a hybrid's calculation of manganese's light (HSE06 ΔSCF on r2SCAN+U's structure, scaled to measurement) run on Mg2GeO4 in Pnma finished: energy of Mn²⁺'s emission = 1.908 eV